Calculated properties

Ca3Ir4Ge4 (space group Immm, #71) | r²SCAN | 400–700 nm absorption cross section per volume of a sphere in water in the small-particle limit 19 μm²/μm³ | 700–1350 nm absorption cross section per volume of a sphere in water in the small-particle limit 5.8 μm²/μm³
TaRu3(111) surface (space group Pm-3m, #221), top layer TaRu3, then TaRu3 | r²SCAN | outward relaxation of surface Ta atoms relative to the slab center -0.15 Å | outward relaxation of surface Ru atoms relative to the slab center -0.06 Å
Ba3CaGe2O6 (space group P-3m1, #164), n-type conduction | HSE06+SOC | S (300 K, doping 1e+18 cm⁻³) -597 μV K⁻¹ | S (300 K, doping 1e+19 cm⁻³) -400 μV K⁻¹ | S (300 K, doping 1e+20 cm⁻³) -218 μV K⁻¹ | S (300 K, doping 1e+21 cm⁻³) -81 μV K⁻¹
ZrCoSi (space group Pnma, #62), Al_Si center, 1 out of 8 | HSEsol | near-Fermi-level density of states (DOS, window half-width ≈ 0.4 eV) 0.441 states/eV per atom
SrAu2GeSe4 (space group I222, #23) | r2SCAN and r2SCAN+rVV10 | optical dielectric constant 7.50 | ionic part of the relative permittivity 9.29 | real part of the refractive index 2.74 | birefringence Δn 0.442 | optical reflectivity at photon energies below Eg 0.216 | electronic polarizability 34.5 Å³ per formula unit
Ca2Ir4Ga3Al (space group P-4m2, #115) | r²SCAN | absorptive part of the interband relative permittivity at 0.5 eV 55 | absorptive part of the interband relative permittivity at 0.75 eV 41 | absorptive part of the interband relative permittivity at 1 eV 36 | absorptive part of the interband relative permittivity at 1.25 eV 30 | absorptive part of the interband relative permittivity at 1.5 eV 25 | absorptive part of the interband relative permittivity at 2 eV 22
Si (space group Imma, #74) | r2SCAN shifted to the HSE06 gap | calculated onset energy in excess of the band gap Eg 0.52 eV | photon energy hν at the 10 per micron onset of direct absorption 2.75 eV | α at 589 nm (direct transitions only) 1.6 per μm | theoretical maximum power conversion efficiency of a 0.5 μm thick solar cell from direct absorption 18.1 %
K2Mn3(SO4)3(OH)2·2H2O (space group Cmc21, #36) | r2SCAN+U | hole effective mass along the c axis 10 m0
LiPr2(CN2)2F3 (space group C2/c, #15) | r²SCAN | K/μ 2.45 | longitudinal sound velocity 5.77 km/s | shear wave velocity 2.97 km/s | mean sound velocity vm 3.32 km/s | Debye temperature 428 K | lower limit of lattice thermal conductivity 1.2 W m-1 K-1
Zr3RhIrIn3 (space group P-6, #174) | r²SCAN | stiffness coefficient c11 215 GPa | stiffness coefficient c12 98.8 GPa | stiffness coefficient c13 95.4 GPa | stiffness coefficient c33 173 GPa | stiffness coefficient c44 72.8 GPa
CsBF4 (space group Pnma, #62), n-type conduction | HSE06+SOC | S (600 K, doping 1e+18 cm⁻³) -505 μV K⁻¹ | S (600 K, doping 1e+19 cm⁻³) -310 μV K⁻¹ | S (600 K, doping 1e+20 cm⁻³) -133 μV K⁻¹
CaBiO(PO4) (space group P-1, #2) | r²SCAN | hull distance 0.0 meV atom⁻¹ | atomization energy per atom 5.26 eV per atom | density 5.35 g/cm³ | formation energy with SOC -2.464 eV per atom
calcite CaCO3 | r2SCAN+rVV10 | mean atomic volume 12.1 Å3/atom; vs experimental value: volume 12.24 Å³/atom (diffraction)
NbNi2Cu (space group P4/mmm) | HSE | Debye temperature ΘD from the average sound velocity 328.1 K
WPtNi (space group P4/nmm, #129) | r²SCAN | near-Fermi-level density of states (DOS, window half-width ≈ 0.2 eV) 0.774 states/eV per atom | spin polarization ratio near the Fermi energy -30.81 % | highest spin moment of any atom 0.871 μB
Y2Zn6Ge3 (space group P-62m) | r²SCAN | CIELAB lightness 82 | CIE a* -1 | CIELAB b* (+ yellow, − blue) -2 | C* 2
C7H10N2O2 (space group P-1) | r2SCAN+rVV10 | number of 2p electrons per carbon atom in filled states 2.6 | band center ε_2p − E_VBM of occupied C states -4.24 eV | number of 1s electrons per hydrogen atom in filled states 0.7 | band center ε_1s − E_VBM of occupied H states -4.70 eV | number of 2p electrons per oxygen atom in filled states 4.7 | band center ε_2p − E_VBM of occupied O states -2.87 eV
Zr2PdNiZn2In2 (space group P-4m2) | GGA-PBEsol | near-Fermi-level density of states (DOS, window half-width ≈ 0.2 eV) 0.380 states/eV per atom
Mo2Mn4Al3C3 (space group Cmcm, #63) | r²SCAN | density 6.12 g/cm³ | formation energy with respect to competing phases 68 meV atom⁻¹ | atomization energy per atom 4.98 eV per atom | DOS at EF 0.55 per eV per atom
CaNiIn2 (space group Cmcm) | r²SCAN | mean interband ε″ (800–2500 nm) 27
Sr2Ir3In5 (space group Cmc21, #36) | r²SCAN | intraband plasma frequency 3.03 eV | root-mean-square Fermi velocity 4.13 ×10⁵ m/s | interconnect figure of merit ρλ 23.0 ×10⁻¹⁶ Ω m² | minimum plasma frequency 1.70 eV | maximum Drude plasma frequency 4.07 eV | product of bulk resistivity and mean free path (ρ0λ) along the optimal axis 12.8 ×10⁻¹⁶ Ω m²
SrAg2GaGe (space group I4mm, #107) | r2SCAN+SOC | near-Fermi-level density of states (DOS, window half-width ≈ 0.4 eV) 0.380 states/eV per atom
Ba2PuSbO6 (space group I4/m, #87) | r2SCAN shifted to the HSE06 gap | refractive index in the long-wavelength limit 2.02 | optical dielectric constant 4.08 | real part of the complex refractive index at 589 nm 2.10 | Δn(λ → ∞) 0.079 | birefringence at 589 nm 0.131 | photon energy hν at the 1 per micron onset of direct absorption 2.78 eV
LuTiO3 (space group Pnma, #62), calculated at 600 K | r2SCAN+U | lattice thermal conductivity κL of an individual 100 nm crystallite along the a axis 2.2 W m-1 K-1 | intragranular κ_lat along the b axis (grain size 100 nm) 2.2 W m-1 K-1 | phonon thermal conductivity in the c direction inside one 100 nm grain 2.0 W m-1 K-1